Within DFT-r2SCAN, Ir1 Li2 Tl1 (No. 225) is found to have a volume of 14.4 Å³ per atom.

C15 HfW2 (Fd-3m) was studied in DFT-r2SCAN, where its volume equals 18.2 Å³ per atom. In experiments on it, the volume is 18.23 Å³/atom (diffraction).

rock-salt MgO (-0.8% [001] uniaxial strain) was studied in PET-OMAD-S (machine-learned potential), where its volume equals 9.3 Å³ per atom. As measured, unstrained MgO (Fm-3m) has a volume of 9.34 Å³/atom (diffraction).

Within r²SCAN+rVV10, chalcopyrite AgInTe2 is found to have a volume of 33.5 Å³ per atom. In the lab, AgInTe2 (I-42d) shows a volume of 33.02 Å³/atom (diffraction).

Within DFT-r2SCAN, Ba2YNbO6 (Fm-3m) is found to have a volume of 15.1 Å³ per atom. Experiment gives it a volume of 14.99 Å³/atom (diffraction).

Au1 Cs2 N3 (No. 123) was studied in r²SCAN+rVV10, where its volume equals 27.0 Å³ per atom.

Within DFT-PBE, B2 RuAl (No. 221) (pressurized to 3 GPa) is found to have a volume of 13.5 Å³ per atom. When RuAl (Pm-3m) at ambient pressure is measured, the volume is 13.39 Å³/atom (diffraction).

Within DFT-PBEsol, ordered Cd0.5Zn0.5S (No. 115) is found to have a volume of 21.9 Å³ per atom.

F6 In2 Th1 (No. 189) was studied in DFT-HSE06, where its volume equals 17.8 Å³ per atom.

Ca1 H6 Ir1 K1 (No. 216) was studied in DFT-r2SCAN, where its volume equals 11.8 Å³ per atom.

NaAuBi (F-43m) was studied in r²SCAN+rVV10, where its volume equals 25.3 Å³ per atom.

Au2 Cu1 S2 Tl1 (No. 12) was studied in DFT-HSE06, where its volume equals 28.4 Å³ per atom.

Co1 Ni1 Sn2 (No. 123) was studied in DFT (LDA), where its volume equals 14.8 Å³ per atom.

Within DFT-r2SCAN, Cu2 La2 O5 (No. 55) is found to have a volume of 12.4 Å³ per atom. Experiment gives it a volume of 12.44 Å³/atom (10 K, diffraction).

RbNbCl3 (P-6m2) was studied in r²SCAN+rVV10, where its volume equals 25.6 Å³ per atom.

W (Im-3m) (-2% biaxial strain in the (111) plane) was studied in GFN1-xTB (tight binding), where its volume equals 16.7 Å³ per atom. In experiments on unstrained W (Im-3m), the volume is 15.85 Å³/atom (298 K, diffraction).